{"compound": "La2YSnO", "space_group": "P4/mmm", "method": "r2SCAN", "energy above hull [meV/atom]": 107, "cohesive energy [eV/atom]": 5.25, "states at Fermi level [per eV per atom]": 0.75, "unenhanced Sommerfeld coefficient [mJ/(mol K²)]": 8.80, "density [g/cm³]": 6.74, "formation energy with spin-orbit coupling [eV/atom]": -1.637}
{"compound": "Ca3Cd2P4", "space_group": "C2/m, #12", "method": "r2SCAN", "energy above hull [meV/atom]": 52, "cohesive energy [eV/atom]": 3.36, "states at Fermi level [per eV per atom]": 0.04, "unenhanced Sommerfeld coefficient [mJ/(mol K²)]": 0.99, "density [g/cm³]": 3.87}
{"compound": "V6GaSn", "space_group": "Amm2, #38", "method": "r2SCAN", "energy above hull [meV/atom]": 30, "cohesive energy [eV/atom]": 4.45, "states at Fermi level [per eV per atom]": 0.72, "unenhanced Sommerfeld coefficient [mJ/(mol K²)]": 13.52, "density [g/cm³]": 6.97, "formation energy with spin-orbit coupling [eV/atom]": -0.183}
{"compound": "Fe15Ir", "space_group": "Pm-3m, #221", "method": "r2SCAN", "energy above hull [meV/atom]": 0.0, "cohesive energy [eV/atom]": 4.87, "states at Fermi level [per eV per atom]": 0.73, "unenhanced Sommerfeld coefficient [mJ/(mol K²)]": 27.7, "density [g/cm³]": 8.94, "formation energy with spin-orbit coupling [eV/atom]": -0.049}
{"compound": "La15In4Ga", "space_group": "P4/mmm, #123", "method": "r2SCAN", "energy above hull [meV/atom]": 21, "cohesive energy [eV/atom]": 3.94, "states at Fermi level [per eV per atom]": 1.26, "unenhanced Sommerfeld coefficient [mJ/(mol K²)]": 59.2, "density [g/cm³]": 6.74}
{"compound": "FePt3", "space_group": "P63/mmc", "measured": "FePt3 (Pm-3m): formation enthalpy = -82.6 kJ/mol, or -0.214 eV per atom; FePt3 (isoferroplatinum, Pm-3m): density = 18.41 g/cm³ (calculated from X-ray cell)", "method": "r2SCAN", "energy above hull [meV/atom]": 48, "cohesive energy [eV/atom]": 5.68, "states at Fermi level [per eV per atom]": 0.59, "unenhanced Sommerfeld coefficient [mJ/(mol K²)]": 5.60, "density [g/cm³]": 18.07, "formation energy with spin-orbit coupling [eV/atom]": -0.231}
{"compound": "CaRuB4", "space_group": "Cmmm, #65", "method": "r2SCAN", "energy above hull [meV/atom]": 31, "cohesive energy [eV/atom]": 5.96, "states at Fermi level [per eV per atom]": 0.30, "unenhanced Sommerfeld coefficient [mJ/(mol K²)]": 4.20, "density [g/cm³]": 5.04}
{"compound": "BaAl4", "space_group": "I4/mmm, #139", "measured": "density = 3.54 g/cm³ (X-ray density)", "method": "r2SCAN", "energy above hull [meV/atom]": 0.0, "cohesive energy [eV/atom]": 3.56, "states at Fermi level [per eV per atom]": 0.23, "unenhanced Sommerfeld coefficient [mJ/(mol K²)]": 2.75, "density [g/cm³]": 3.45}
{"compound": "Ba2IrPt3Sn4", "space_group": "P-4m2, #115", "method": "r2SCAN", "energy above hull [meV/atom]": 26, "cohesive energy [eV/atom]": 4.88, "states at Fermi level [per eV per atom]": 0.56, "unenhanced Sommerfeld coefficient [mJ/(mol K²)]": 13.2, "density [g/cm³]": 10.58, "formation energy with spin-orbit coupling [eV/atom]": -0.728}
{"compound": "Y6Ru2Ag", "space_group": "Immm, #71", "method": "r2SCAN", "energy above hull [meV/atom]": 39, "cohesive energy [eV/atom]": 4.75, "states at Fermi level [per eV per atom]": 0.86, "unenhanced Sommerfeld coefficient [mJ/(mol K²)]": 18.18, "density [g/cm³]": 6.07}
{"compound": "CuAu5", "space_group": "Cmmm, #65", "method": "r2SCAN", "energy above hull [meV/atom]": 9, "cohesive energy [eV/atom]": 3.52, "states at Fermi level [per eV per atom]": 0.28, "unenhanced Sommerfeld coefficient [mJ/(mol K²)]": 3.96, "density [g/cm³]": 17.46, "formation energy with spin-orbit coupling [eV/atom]": -0.021}
{"compound": "Ni4Cu7Zn", "space_group": "P-1, #2", "method": "r2SCAN", "energy above hull [meV/atom]": 45, "cohesive energy [eV/atom]": 3.94, "states at Fermi level [per eV per atom]": 0.59, "unenhanced Sommerfeld coefficient [mJ/(mol K²)]": 16.6, "density [g/cm³]": 9.24}
{"compound": "MgPt8In2", "space_group": "Immm, #71", "method": "r2SCAN", "energy above hull [meV/atom]": 69, "cohesive energy [eV/atom]": 5.18, "states at Fermi level [per eV per atom]": 0.73, "unenhanced Sommerfeld coefficient [mJ/(mol K²)]": 18.9, "density [g/cm³]": 16.31, "formation energy with spin-orbit coupling [eV/atom]": -0.427}
{"compound": "Ca2Ag4GaAl3", "space_group": "P-4m2, #115", "method": "r2SCAN", "energy above hull [meV/atom]": 86, "cohesive energy [eV/atom]": 3.17, "states at Fermi level [per eV per atom]": 0.43, "unenhanced Sommerfeld coefficient [mJ/(mol K²)]": 10.2, "density [g/cm³]": 5.34}
{"compound": "RhTh2Br2", "space_group": "R-3m", "method": "r2SCAN+rVV10", "energy above hull [meV/atom]": 0.0, "cohesive energy [eV/atom]": 5.70, "states at Fermi level [per eV per atom]": 0.56, "unenhanced Sommerfeld coefficient [mJ/(mol K²)]": 6.65, "density [g/cm³]": 8.01, "formation energy with spin-orbit coupling [eV/atom]": -1.405}
{"compound": "RhBi3Te", "space_group": "P2_1/m, #11", "method": "r2SCAN+rVV10", "energy above hull [meV/atom]": 105, "cohesive energy [eV/atom]": 3.35, "states at Fermi level [per eV per atom]": 0.51, "unenhanced Sommerfeld coefficient [mJ/(mol K²)]": 6.05, "density [g/cm³]": 9.82, "formation energy with spin-orbit coupling [eV/atom]": -0.106}
{"compound": "YRu", "space_group": "P6_3/mmc, #194", "method": "r2SCAN", "energy above hull [meV/atom]": 42, "cohesive energy [eV/atom]": 5.49, "states at Fermi level [per eV per atom]": 0.39, "unenhanced Sommerfeld coefficient [mJ/(mol K²)]": 1.82, "density [g/cm³]": 6.87}
{"compound": "Ti2Ni2Zn", "space_group": "Immm, #71", "method": "r2SCAN", "energy above hull [meV/atom]": 64, "cohesive energy [eV/atom]": 4.36, "states at Fermi level [per eV per atom]": 1.02, "unenhanced Sommerfeld coefficient [mJ/(mol K²)]": 11.95, "density [g/cm³]": 6.76}
{"compound": "CaLa5Sb6", "space_group": "C2/m, #12", "method": "r2SCAN+rVV10", "energy above hull [meV/atom]": 41, "cohesive energy [eV/atom]": 4.75, "states at Fermi level [per eV per atom]": 0.41, "unenhanced Sommerfeld coefficient [mJ/(mol K²)]": 11.8, "density [g/cm³]": 5.87, "formation energy with spin-orbit coupling [eV/atom]": -1.418}
{"compound": "MgTi5Pt6", "space_group": "Immm, #71", "method": "r2SCAN", "energy above hull [meV/atom]": 42, "cohesive energy [eV/atom]": 5.89, "states at Fermi level [per eV per atom]": 0.64, "unenhanced Sommerfeld coefficient [mJ/(mol K²)]": 18.2, "density [g/cm³]": 12.87, "formation energy with spin-orbit coupling [eV/atom]": -0.938}
{"compound": "TbBe13", "space_group": "Fm-3c, #226", "measured": "density = 3.404 g/cm³ (X-ray density)", "method": "r2SCAN", "energy above hull [meV/atom]": 0.0, "states at Fermi level [per eV per atom]": 0.18, "unenhanced Sommerfeld coefficient [mJ/(mol K²)]": 5.7, "density [g/cm³]": 3.46}
{"compound": "SrIrO3", "space_group": "Cmcm, #63", "measured": "SrIrO3 (C2/c): Sommerfeld coefficient = 7 mJ/(mol K²) (roughly, from the heat capacity, on a polycrystal)", "method": "r2SCAN", "energy above hull [meV/atom]": 0.0, "cohesive energy [eV/atom]": 5.33, "states at Fermi level [per eV per atom]": 0.27, "unenhanced Sommerfeld coefficient [mJ/(mol K²)]": 3.25, "density [g/cm³]": 8.86, "formation energy with spin-orbit coupling [eV/atom]": -1.866}
{"compound": "Zr2PdCu", "space_group": "Amm2, #38", "method": "r2SCAN", "energy above hull [meV/atom]": 34, "cohesive energy [eV/atom]": 5.24, "states at Fermi level [per eV per atom]": 0.73, "unenhanced Sommerfeld coefficient [mJ/(mol K²)]": 6.84, "density [g/cm³]": 7.98}
{"compound": "La2Zn3Al5", "space_group": "Ibam, #72", "method": "r2SCAN", "energy above hull [meV/atom]": 1, "cohesive energy [eV/atom]": 3.51, "states at Fermi level [per eV per atom]": 0.25, "unenhanced Sommerfeld coefficient [mJ/(mol K²)]": 5.9, "density [g/cm³]": 5.03}